At the RPA level, CsCl-type ZrRu (structure relaxed at the r²SCAN level) shows a cohesive energy (E_c) of 6.95 eV per atom.
At the DFT (r2SCAN) level, tetragonal Zr2Co [I4/mcm] shows a high-frequency edge of the phonon DOS of 221 cm^-1, a mean vibrational frequency of 145 cm^-1, a Debye temperature θ_D from the average phonon frequency of 278 K, a width of the largest phonon bandgap of 0 cm^-1, a zero-point vibrational energy of 26.9 meV/atom and a constant-volume specific heat capacity at 298 K of 0.297 J/g·K. In experiments on it, the Debye temperature is 260 K (polycrystal, calorimetric, T^3 term of low-temperature specific heat at 9 T).
At the r²SCAN+rVV10 level, monoclinic NpS2I2 [C2/m] shows a mean Bader effective charge Q_B of Np of 1.91 e, a mean Bader effective charge Q_B of S of -0.44 e and a mean Bader effective charge Q_B of I of -0.52 e.
At the r²SCAN+rVV10 level, non-crystalline Ta15.9Zr9.5La6.3O68.3 (remark: a learned potential made the glass) shows a harmonic c_V at 100 K of 0.144 J/g·K, a harmonic c_V at 150 K of 0.212 J/g·K, a harmonic c_V at 200 K of 0.264 J/g·K, a harmonic c_V at 250 K of 0.303 J/g·K, a harmonic c_V at 300 K of 0.331 J/g·K and a harmonic c_V at 400 K of 0.368 J/g·K.
According to r²SCAN+rVV10, PbErInCl6 [P-31c] has a ΔE_f of -1.87 eV per atom.
At the DFT (r2SCAN) level, rhombohedral La2IrAl3 [R-3m] shows a mean Bader effective charge Q_B of La of 1.17 e, a mean Bader effective charge Q_B of Ir of -2.64 e and a mean Bader effective charge Q_B of Al of 0.10 e.
According to DFT (PBEsol), cubic TaCr2Mn [F-43m] has a density of states within about 0.2 eV of the Fermi energy of 0.675 states/eV per atom and a mean carrier speed at the Fermi energy of 2.419 10⁵ m/s.
According to DFT (r2SCAN), tetragonal Zr3MnRu4 [P4/mmm] has an atomic volume of 16.5 Å³/atom.
According to hybrid DFT (HSE06), a (11-20)-oriented surface of rhombohedral HfSnS2 [R-3m] (13.9-Å-thick slab) has a calculated band gap of 0.00 eV.
At the DFT (r2SCAN) level, cubic Yb2RuH6 [Fm-3m] (temp. 300 K) shows a volumetric heat capacity at constant volume of 2.07 MJ/(m³ K) and a heat-capacity-weighted anharmonic linewidth (% of frequency) of 2.9.
At the DFT (r2SCAN) level, cubic bismuth orthosilicate [I-43d] shows a static k value of 15.6. In experiments on Bi4Si3O12 (I-43d), the static permittivity is 13.7 (single crystal, dielectric measurement versus frequency).
According to hybrid DFT (HSE06), monoclinic TlBiGeS3 [P21/m] has a calculated lowest direct bandgap of 1.52 eV, a calculated E_g^SOC of 0.76 eV and a calculated min. direct gap (incl. SOC) of 1.17 eV.